Calculated properties

When K3 O2 Tl1 (P-4m2) is calculated with r2SCAN, the formation energy per atom is -1.0 eV per atom. We ran PBE on Hg4Te3S (P-43m) and found that its aggregate shear-wave velocity VS is 1.270 km/s and its Debye temperature (elastic) is 131.2 K. We ran r²SCAN+U on CoTa2O6 (Fddd) and found that its bulk modulus is 185 GPa. We ran PBEsol on dipotassium disulfide (P-62m) and found that its static dielectric constant is 6. When aluminum nitride (under biaxial strain of -1% in the (0001) plane) is calculated with PBE+D4, the average volume per atom is 10 Å3/atom. Measurements on unstrained AlN (P63mc) find a volume of 10.43 Å³/atom (diffraction). When zincblende boron phosphide (ε_[111] = -0.5%, uniaxial) is calculated with PET-OMAD-S (machine-learned potential), the orientation-averaged phonon thermal conductivity at 300 K is 460.7 W m⁻¹ K⁻¹, the κ_lat ⊥ c at 300 K is 455.8 W m⁻¹ K⁻¹, the κL,c(300 K) is 470.4 W m⁻¹ K⁻¹ and the mean κ_lat of the monoisotopic crystal at T = 300 K is 511.3 W m⁻¹ K⁻¹. In the lab, unstrained BP (F-43m) shows a thermal conductivity of 490 W/(m K) (295 K, time-domain thermoreflectance). In the lab, unstrained BP (zincblende, F-43m) shows a thermal conductivity of 4.6 W/(cm K). When Ti2PoO6 (P-31m) is calculated with r2SCAN, the net magnetization is 0.0 μB/atom. When Ba1 S2 Sn1 (P2_1/c) is calculated with DD-r²SCANH with spin-orbit coupling, the DD-r²SCANH direct–fundamental gap difference Eg,dir − Eg is 0.17 eV. We ran PBEsol on Hf2 N3 Ti1 (P-3m1) and found that its theoretical density is 11.51 g/cm^3, its average nearest-neighbor distance ⟨dNN⟩ is 2.193 Å, its unit-cell parameter a is 3.130 Å, its c is 7.599 Å and its mean distance d_avg of the 6 nearest atoms from the Ti site is 2.164 Å. When S1 Te1 W1 (F-43m) is calculated with PBEsol, the computed band-gap energy is 0.0 eV. When LiAlCl4 (Pmn21) is calculated with r2SCAN, the net magnetization is 0.0 μB/atom. We ran r2SCAN on Pr3Mg2Pd6 (Im-3m) (remark: 4f moments left out) and found that its net magnetization is 0.1 μB/atom.